Computed values

Measurements on Mo3Ga (Pm-3n) find a volume of 15.06 Å³/atom (30 K, diffraction). Within DFT (PBEsol), A15 Mo3Ga is found to have an average volume per atom of 14.8 Å3/atom. Within DFT (PBEsol), CsFeP (space group P4/nmm) is found to have an average volume per atom of 29.0 Å3/atom. Within MACE-MPA-0+D3(BJ) (machine-learned potential), a 2D slab of WSSe (space group Cm) (2 monolayers) is found to have a cleavage energy of 0.52 J/m². Within r2SCAN, of the electrons alone, at long wavelengths, VO2F (space group Cc) is found to have a refractive index anisotropy (Δn) of 0.506 and a n of 2.267. CaNi3In2 (space group P6/mmm) (compare: mixture) was studied in DFT-LDA, where its V_LDA equals 16.41 Å3/atom and its formation energy in the local density approximation equals -0.278 eV atom⁻¹. As measured, unstrained SiO2 (P42/mnm) has an optical gap of 8.75 eV (single crystal, 290 K, optical absorption threshold). stishovite (silicon(IV) oxide) (space group P4_2/mnm) (+2% uniaxial strain parallel to [110]) was studied in HSE06@PBE, where its calculated E_gap equals 7.34 eV. Rb2TeI2Br4 (space group I4/m) was studied in DFT (r2SCAN), where its optical dielectric constant equals 4.29. Ta3GeC (space group Pnma) was studied in DFT (r2SCAN), where its heat of formation equals -0.37 eV atom⁻¹.